Calculated properties

| Crystal | Space group | Case | Theory | Remark | Result | experiment |
|---|---|---|---|---|---|---|
| tetragonal perovskite monostrontium ruthenate (SrRuO3) | I4/mcm, no. 140 | under uniaxial strain of -2% in the [001] direction | PBEsol+DMFT | - | electronic specific-heat coefficient γ 34.070 mJ/(mol K²) | SrRuO3 (Pnma): Sommerfeld coefficient 30 mJ/(mol K²) (from 1 to 7 K, by relaxation calorimetry, on a polycrystal) |
| Zr$_{6}$In$_{5}$Al | Immm, no. 71 | - | r2SCAN meta-GGA | - | distance to the convex hull 16 meV per atom; E$_{coh}$ 4.58 eV atom⁻¹; DOS at E$_{F}$ 0.56 per eV per atom; bare linear specific-heat coefficient γ$_{b}$ 15.8 mJ/(mol K²); density 7.39 g/cm3 | - |
| Sn6As2Te3S | C2/m | - | r2SCAN+rVV10 | - | distance to the convex hull 55 meV per atom; E$_{coh}$ 3.33 eV atom⁻¹; DOS at E$_{F}$ 0.42 per eV per atom; bare linear specific-heat coefficient γ$_{b}$ 11.8 mJ/(mol K²); density 6.48 g/cm3; energy of formation including the spin-orbit interaction -0.196 eV atom⁻¹ | - |
| W$_{2}$Ir$_{3}$B$_{5}$ | Imm2, no. 44 | - | r2SCAN meta-GGA | - | distance to the convex hull 0.0 meV per atom; E$_{coh}$ 7.20 eV atom⁻¹; DOS at E$_{F}$ 0.27 per eV per atom; bare linear specific-heat coefficient γ$_{b}$ 6.3 mJ/(mol K²); density 15.59 g/cm3; energy of formation including the spin-orbit interaction -0.362 eV atom⁻¹ | - |
| Ti3VC4 | Pm-3m | - | DFT (PBEsol) | - | average linear thermal expansion coefficient at 300 K 6.318 ppm/°C; Grüneisen parameter at 300 K 1.774; C$_{p}$ at 300 K 139.76 J/(mol K); entropy at 298.15 K 103.28 J/(mol K) | - |
| amorphous Si84B10Ba6 oxynitride with 68% N | - | - | r2SCAN+rVV10 | a learned potential made the glass | vibrational entropy at 300 K 1.42 k_B per atom; zero-point vibrational energy (ZPVE) 109 meV per atom | - |
| LaSc2Au4Zn | R-3m | - | r2SCAN meta-GGA | - | distance to the convex hull 85 meV per atom; E$_{coh}$ 4.13 eV atom⁻¹; DOS at E$_{F}$ 0.58 per eV per atom; bare linear specific-heat coefficient γ$_{b}$ 11.04 mJ/(mol K²); density 10.63 g/cm3; energy of formation including the spin-orbit interaction -0.760 eV atom⁻¹ | - |
| AgCu$_{2}$SbSe$_{4}$ | I$\bar{4}$2m, no. 121 | - | r2SCAN meta-GGA | - | distance to the convex hull 15 meV per atom; E$_{coh}$ 3.12 eV atom⁻¹; DOS at E$_{F}$ 0.05 per eV per atom; bare linear specific-heat coefficient γ$_{b}$ 0.96 mJ/(mol K²); density 5.78 g/cm3; energy of formation including the spin-orbit interaction -0.205 eV atom⁻¹ | - |